Calculated properties

Compound, Symmetry, Case, Method, Remark, Result, experimental value
rhombohedral Zn4N2BrI, R-3m, -, BEEF-vdW, -, density of states N(E) averaged over approximately E_F ± 0.2 eV 0.115 states/eV per atom, -
orthorhombic CdLi2GeS4, Pmn21, -, LDA, -, computed minimum vertical gap between the valence and conduction bands 2.28 eV, "band gap = 3.1 eV (powder, diffuse reflectance)"
trigonal Bi4Mg5Ca, P-3m1, -, HSE06+SOC, -, thermoelectric power of the undoped crystal parallel to the a axis at room temperature -166 uV/K; thermoelectric power of the undoped crystal parallel to the a axis at 600 K -148 uV/K; thermoelectric power of the undoped crystal parallel to the a axis at 900 K -131 uV/K; thermoelectric power of the undoped crystal parallel to the c axis at room temperature 51 uV/K; thermoelectric power of the undoped crystal parallel to the c axis at 600 K 59 uV/K; thermoelectric power of the undoped crystal parallel to the c axis at 900 K 60 uV/K, -
monoclinic Mg3SrSi2, C2/m, hole carriers, HSE06+SOC, -, thermopower at room temperature for a doping level of 1e+18 cm⁻³ 12 uV/K; thermopower at room temperature for a doping level of 1e+19 cm⁻³ 12 uV/K; thermopower at room temperature for a doping level of 1e+20 cm⁻³ 11 uV/K; thermopower at room temperature for a doping level of 1e+21 cm⁻³ 5 uV/K, -
tetragonal OsNiSrP2, I-4m2, -, r2SCAN, -, formation enthalpy -0.80 eV/atom, -
LaMg2Pd, Cmcm, -, r2SCAN, -, frequency of the highest phonon mode 253 cm^-1; average phonon frequency 146 cm^-1; Debye temp. (from avg. phonon frequency) 281 K; maximum phonon gap 54 cm^-1; E_ZPE 27.2 meV atom⁻¹; specific isochoric heat capacity c_v at T = 298 K 0.323 J g⁻¹ K⁻¹, -
Cu7Ag, Fm-3m, dilute Mn solute, r2SCAN, it replaces Ag, enthalpy of solution at saturation -0.33 eV; ΔV -2.8 Å³ per solute atom; magnetic moment m of the solute 3.9 μB, -
monoclinic ZrHfS6, Pm, -, r2SCAN+SOC, -, intrinsic Seebeck coefficient at 900 K with DOS scattering -676 uV/K, -
amorphous Ge35Te65, -, -, r2SCAN+rVV10, a learned potential made the glass, dens. 5.44 g/cm3, -
Ge3In2S6, R3m, -, rVV10, -, formation enthalpy -0.50 eV/atom, -
hexagonal Au2Nb, P6/mmm, -, LDA (VWN), -, density of states N(E) averaged over approximately E_F ± 0.4 eV 0.379 states/eV per atom, -
triclinic V2HfMnO6, P1, -, r2SCAN+U, -, second-order elastic constant C24 -2.5 GPa; second-order elastic constant C25 2.3 GPa; second-order elastic constant C26 -2.1 GPa; second-order elastic constant C34 -6.1 GPa; second-order elastic constant C35 1.2 GPa; second-order elastic constant C36 -1.1 GPa, -
β-gallium telluride, -, -, r2SCAN+SOC, "The undoped crystal's own electrons and holes change the coefficient by 10 μV/K or more up to 10¹⁸ per cm³ at 600 K and up to 10¹⁹ at 900 K, and the second set's often at heavier doping and lower temperature too. Those values hang on the gap, and on giving electrons and holes the same relaxation time. r2SCAN usually makes a gap too narrow. HSE06 gives these bands a gap of 0.78 eV", undoped Seebeck coefficient at 600 K -53 uV/K, -
orthorhombic Sn3HgCs2S8, P212121, -, r2SCAN+rVV10 shifted to the HSE06 gap, -, refractive index n_a at 589 nm 2.39; b-axis refractive index at 589 nm 2.36; RI at 589 nm (along c) 2.40, -
rhombohedral BaSbO3, R-3, biaxially strained by -0.75% in the (11-20) plane, HSE06, -, computed direct band gap 2.823 eV; ΔE vs. the undeformed cell 1.032 meV atom⁻¹; mean biaxial stress (tension positive) -1.591 GPa, "unstrained BaSbO3 (breathing-distorted cubic perovskite, Fm-3m): smallest direct gap = 2.54 eV (powder, 300 K, diffuse reflectance spectroscopy)"
Ag2HgGeTe4, I-4, -0.75% biaxial strain in the (001) plane, SG4, -, lowest optical-branch frequency at the BZ center (negative for an imaginary mode) 19.24 cm^-1, -
rhombohedral NaGeCl3, R3c, "(0001) plane strained biaxially by +2.25%, remaining dimensions unchanged", DD-r2SCANH, -, computed bandgap 6.82 eV, -
tetragonal ZnY2BaS5, I4/mcm, -, r2SCAN, -, average volume per atom 22.3 Å³ per atom, -
tetragonal As2O2Te, I4/mmm, -, PBEsol, -, mass per unit volume 6.651 g/cm3; mean nearest-neighbour (NN) spacing 2.329 Å; length of lattice vector a 3.635 Å; cell parameter along the c axis 11.70 Å; average nearest-neighbor distance at the 4-coordinate As site 2.124 Å, -
tetragonal Pd4Ti2HfSb4 (110), I-42m, "top layer Pd, then Ti2Sb2, from the bulk band edges", r2SCAN, -, surface IP 4.58 eV, -
rhombohedral Sb4Te3, R-3m, -, r2SCAN+rVV10, -, (s11 + s12) at T = 0 K 13.9 1/TPa; S13 at 0 K -9.86 1/TPa; S33 at 0 K 44.2 1/TPa, -
CsGeSb, P3m1, -, r2SCAN+rVV10, -, energy separation ΔE to the next valence band 1.12 eV, -
trigonal CdMg2As2, P3m1, -, r2SCAN shifted to the HSE06 gap, -, "computed onset–gap separation (E_onset − E_gap) 0.15 eV; E_onset (direct absorption, α = 10/μm) 2.23 eV; α at 589 nm (direct transitions only) 5.3 per μm; theoretical maximum power conversion efficiency of a 0.5 μm thick solar cell from direct absorption 26.9 %", -
orthorhombic ScGeSi, Cmcm, -, r2SCAN, -, size of the Ge NMR quadrupolar coupling C_Q 51.7 MHz; highest Ge NQR frequency 8.61 MHz; silicon electric field gradient (V_zz) 3.00 ×10²¹ V/m²; EFG asymmetry parameter η at the Si site 0.84, -